DFT results

GaMg3 [Pm-3m]
functional: PET-OMAD-S (machine-learned potential)
remark: without LO-TO splitting
top optical phonon: 267 cm⁻¹

ScTi3N4 [P63/mmc]
functional: GFN1-xTB (tight binding)
remark: without LO-TO splitting
top optical phonon: 402 cm⁻¹

ScRb2SbS4 [P2/m]
functional: GGA-PBEsol
remark: without LO-TO splitting
top optical phonon: 286 cm⁻¹

RhCo5MoTa [P4/mmm]
functional: GGA-PBEsol
remark: without LO-TO splitting
top optical phonon: 270 cm⁻¹

Na2FeC5N6H4O3 [Pnnm], under biaxial strain of -3% in the (001) plane
functional: GGA-PBEsol
remark: without LO-TO splitting
top optical phonon: 3662 cm⁻¹
experimental value: unstrained Na2FeC5N6H4O3 (Pnnm): highest zone-centre phonon 3630 cm⁻¹ (FTIR)

Ba4MgS5 [R-3m]
functional: r²SCAN
remark: without LO-TO splitting
top optical phonon: 291 cm⁻¹

BaIn2Te4 [P4/nbm]
functional: r²SCAN+rVV10
remark: without LO-TO splitting
top optical phonon: 195 cm⁻¹

LaAgSe2 [P21/c]
functional: r²SCAN+rVV10
remark: without LO-TO splitting
top optical phonon: 190 cm⁻¹

CoS2C2N2 [C2/m]
functional: r²SCAN+rVV10
remark: without LO-TO splitting
top optical phonon: 2199 cm⁻¹

wolframite-type TaScO4 [P2/c]
functional: HSE12s
remark: without LO-TO splitting
top optical phonon: 859 cm⁻¹

PdTiZr [P4/nmm], under biaxial strain of -1.6% in the (001) plane
functional: HSE
remark: without LO-TO splitting
top optical phonon: 303 cm⁻¹

Ga2SrAs2O [P6_3mc]
functional: r²SCANh
remark: without LO-TO splitting
top optical phonon: 659 cm⁻¹

ZnAgPd [I4mm]
functional: GGA-PBEsol
remark: without LO-TO splitting
top optical phonon: 201 cm⁻¹

Ru6Gd4O19 [I23]
functional: r²SCAN
remark: without LO-TO splitting
top optical phonon: 704 cm⁻¹

Mo8Ta [I4/mmm]
functional: MACE-MPA-0 (machine-learned potential)
remark: without LO-TO splitting
top optical phonon: 258 cm⁻¹

SnZnCa2F8 [P2/m]
functional: r²SCAN
remark: has imaginary modes; without LO-TO splitting
top optical phonon: 417 cm⁻¹